First-principles data

Crystal	Symmetry	Case	Theory	Remark	Result	experiment
orthorhombic GaAl5SbAs5	Pmm2	-	DFT-r2SCAN	doubtful	direction-averaged hole mass mh (harmonic mean) 0.275 m0	-
Sr6Co4O13	C2/m	-	r²SCAN+U	-	mean atoms-in-molecules (AIM) charge on Sr 1.60 e; mean atoms-in-molecules (AIM) charge on Co 1.66 e; mean atoms-in-molecules (AIM) charge on O -1.25 e	-
orthorhombic Zr3AlSe	Cmcm	-	DFT-PBEsol	-	formation energy -0.7 eV per atom	-
cubic TiNi4Zn	F-43m	-	DFT-r2SCAN	-	ε2^inter(0.5 eV) 168; ε2^inter(0.75 eV) 65; ε2^inter(1 eV) 44; ε2^inter(1.25 eV) 54; ε2^inter(1.5 eV) 38; ε2^inter(2 eV) 21	-
orthorhombic Ba2SrAs4	Fdd2	substitutional Si on the As site, Wyckoff site 16b, x = 0.08, y = 0, z = 0.01, growth conditions minimizing the defect formation energy	r²SCAN+rVV10 with HSE06 band edges	-	defect formation energy with EF halfway between the VBM and CBM 1.63 eV	-
orthorhombic C2H4N3O4PZn	Pca21	-	DFT-r2SCAN	-	r2SCAN-calculated gap in the absence of spin-orbit effects 5.76 eV	-
monoclinic SrSc2F8	C2/m	Sc-on-Sr antisite	r²SCAN with HSE06 band edges	further charges may be stable	ZPL position for hole capture by a center of charge 0 6.73 eV	-
tetragonal Ba2SrSnN	P4/mmm	-	r²SCAN+rVV10	-	magnetic moment at the Ba site 0.03 μB; magnetic moment at the Sn site 0.24 μB; magnetic moment at the N site 0.31 μB	-
rhombohedral ZnMnIn2O6	R3	-	r²SCAN+U shifted to the HSE06 gap	-	refractive index perpendicular to the c axis at 589 nm 2.36; refractive index nc at 589 nm 2.32	-
cubic Sr11In7	Fm-3m	(100) slab, top layer In, then 4 In	DFT-r2SCAN	-	outward shift δz of outer In atoms with respect to mid-slab -0.67 Å	-
As3Se2	R-3m	-	r²SCAN+rVV10	-	ε2^inter(3 eV) 27; ε2^inter(5 eV) 7.6	-
1T-HfS2	P-3m1	-	rev-vdW-DF2	-	direction-averaged hole mass mh (harmonic mean) 0.707 m0; GH 27.59 GPa; E_Hill 66.92 GPa; C11 144.6 GPa; C12 27.02 GPa	-
cubic Ca3LaP3	P213	-	DFT-r2SCAN	-	ΔE(VB1–VB2) 0.00 eV	-
orthorhombic LaSn2Se4	Cmcm	-	r²SCAN+rVV10	-	calculated electronic band gap 0.0 eV	-
triclinic C11H9ClN4O4	P-1	-	r²SCAN+rVV10	-	electron m* at 19° relative to the a axis 15 m0; effective mass of electrons at an angle of 14° to [1−10] 32 m0; electron effective mass at 4° from the normal to the ab plane 39 m0	-
tetragonal Sr4Tl3Pb	I4/mmm	-	DFT-r2SCAN	-	ħω_p 3.80 eV; rms band velocity at the Fermi level 6.28 ×10⁵ m/s; product of electrical resistivity ρ and carrier mean free path λ 23.8 ×10⁻¹⁶ Ω m²; lowest Drude plasma frequency 3.21 eV; Drude plasma energy (maximum over directions) 4.76 eV; resistivity × MFP along the best axis 17.0 ×10⁻¹⁶ Ω m²	-
orthorhombic AgPdO3	Cmmm	-	DFT-r2SCAN	-	unscreened free-electron (Drude) plasma energy 1.75 eV; minimum principal-axis bare plasma energy ħω_p,min 1.36 eV; lowest plasmon frequency 8.78 eV; solar absorptivity of the opaque material 59 %; VLT (10 nm film) 32 %; width of the hyperbolic region 0.11 eV	-
rhombohedral CsSbF6	R-3	-	DFT-r2SCAN	-	strongest IR peak position 633 cm-1; IIR of the strongest band 546 km/mol; combined IR intensity of all vibrational modes 1242 km/mol; highest infrared-active longitudinal optical mode frequency 674 cm-1	-
SrCa2P2	P-3m1	-	r²SCAN+rVV10	-	rms vibrational amplitude of strontium along a single axis at T = 0 K 0.046 Å; rms vibrational amplitude of calcium along a single axis at T = 0 K 0.053 Å; rms vibrational amplitude of phosphorus along a single axis at T = 0 K 0.055 Å	-
AlAsO4	P2/c	-	DFT-r2SCAN	-	average volume per atom 9 Å³ per atom	AlAsO4 (P3121): volume = 13.63 Å³/atom (293 K, diffraction)
Ti(10-10) (P63/mmc)/LiI(100) (Fm-3m) stack	-	-	r²SCAN+rVV10	this method failed a lab check: work of separation	work of separation per unit area 0.929 J/m^2	-
tetragonal BaHfOS2	P4/mmm	holes	HSE06 + spin-orbit coupling	-	Seebeck coefficient at 900 K and a carrier concentration of 1e+18 cm⁻³ 737 uV/K; Seebeck coefficient at 900 K and a carrier concentration of 1e+19 cm⁻³ 540 uV/K	-
ilmenite FeTiO3	R-3	-	B3LYP	in the listed cell's axes, as a mean over any domains of the calculated P-1 structure	C11 302 GPa; C12 147 GPa; C13 105 GPa; C33 240 GPa; C44 49.6 GPa; C66 77.1 GPa	-
tetragonal La5SnBi4	I4/m	-	r²SCAN+rVV10	-	calculated electronic band gap 0.0 eV	-
tetragonal NaPuMo2O8	I-4	-	DFT-r2SCAN	-	CBM effective mass 8.10 m0	-
L12 TiIr3	-	substitutional In on the Ti site, site fraction 1/8	AM05	doubtful: it includes the strain energy of another functional's geometry	energy of substitution 3.3 eV	-
GaP0.364As0.636	F-43m	random alloy	DFT-HSE06	-	calculated band gap with SOC 1.76 eV; calculated band-gap bowing 0.15 eV	-
Nb3Zr3VBi2	P-62m	-	DFT-r2SCAN	-	average volume per atom 21 Å³ per atom	-
monoclinic V3Mo6Cr2	C2/m	-	DFT-r2SCAN	-	B0 201 GPa	-
MgAlIn2	I-4m2	-1.5% biaxial strain in the (001) plane	DFT-r2SCAN	-	lowest zone-centre optic mode frequency (negative when imaginary) 83.33 cm-1	-
pyrite-type CdS2	-	-	TASK	-	calculated smallest vertical gap minus fundamental gap at the TASK level 0.29 eV	-
orthorhombic YHf2Cu4Si4	Immm	-	DFT-r2SCAN	-	ε2^inter(0.5 eV) 37; ε2^inter(0.75 eV) 25; ε2^inter(1 eV) 19; ε2^inter(1.25 eV) 19; ε2^inter(1.5 eV) 19; ε2^inter(2 eV) 24	-